DFT results

Crystal & Symmetry & System & Theory & Calculated E$_g$ [eV] & experiment \\
\hline
SrV10O15 & Cmce & +3% uniaxial strain along [010] & DFT-PBEsol & 0.00 & - \\
CaHgGa2Br8 & R-3 & - & DFT-HSE06 & 2.88 & - \\
AgBiP2S6 & P-1 & on the r2SCAN+rVV10 structure & DD-r2SCANH with spin-orbit coupling & 1.75 & band gap = 1.7 eV (powder, 295 K, diffuse reflectance) \\
Ta5NbC3 & Cm & - & HISS & 0.00 & - \\
Ti$_2$NbAu & P4/mmm, tetragonal & - & DFT-r2SCAN & 0.00 & - \\
Sr$_2$IrIn$_2$ & C2/m, monoclinic & - & DFT-r2SCAN & 0.00 & - \\
SrCaGe & Pnma, orthorhombic & - & DFT-HSE06 & 0.87 & - \\
Ag$_2$PbHgBr$_6$ & R3, rhombohedral & - & r2SCAN+rVV10 & 1.56 & - \\
LiAgSe & Cmme, orthorhombic & on the lattice of LiAgS & PBEsol+D3(BJ)+SOC & 1.30 & - \\
glycine silver nitrate & P2$_1$/c, monoclinic & - & DFT-HSE06 & 4.13 & - \\
Ag$_2$CdZrS$_4$ & I$\bar{4}$2m, tetragonal & - & mBJ & 1.88 & - \\
NpB$_2$Ge & R$\bar{3}$m, rhombohedral & - & HISS & 0.00 & - \\
Li$_2$ZnSnTe$_4$ & I$\bar{4}$2m, tetragonal & - & DFT-HSE06 & 1.33 & - \\
titanium nitride bromide & R$\bar{3}$m, rhombohedral & +0.75% biaxial strain in the (0001) plane & rev-vdW-DF2 & 0.56 & - \\
Sr$_2$V$_{0.25}$Sn$_{0.75}$O$_4$ & I4/mmm, tetragonal & randomly mixed alloy & DFT-HSE06 & 2.99 & - \\
Sc$_2$HfIn & P4/mmm, tetragonal & - & DFT-HSE06 & 0.00 & - \\